First-principles data

RPBE predicts that ZrCuSiAs(112) surface (P4/nmm, tetragonal) has an energy of hydrogen adsorption with the revised Perdew–Burke–Ernzerhof (RPBE) functional of -0.38 eV, an energy of nitrogen adsorption with the revised Perdew–Burke–Ernzerhof (RPBE) functional of -0.77 eV and a hydrogen adsorption energy minus nitrogen adsorption energy calculated with the RPBE functional of 0.40 eV.
DFT-PBEsol predicts that beryllium sulfate (BeSO4) (I-4, tetragonal) (-2% biaxial strain in the (001) plane) has an atomic volume of 11.5 Å³/atom. In experiments on unstrained BeSO4 (I-4), the volume is 11.59 Å³/atom (diffraction).
DFT-PBEsol gives SrSn3Te4 (Pm-3m) a G_Hill of 23.66 GPa, a Young's modulus (Voigt–Reuss–Hill average) of 60.34 GPa, a maximum zone-centre vibrational frequency of the computational cell of 160.0 1/cm, a Poisson's ratio (Voigt–Reuss–Hill average) of 0.275, a polycrystalline longitudinal sound velocity of 3.539 km/s and a polycrystalline shear wave velocity of 1.971 km/s.
DFT-r2SCAN predicts that K2MgSnO4 (P2/m, monoclinic) has a crystal density of 4.40 g/cm^3 and a formation energy ΔE_cp relative to the most competing phases of 11 meV/atom.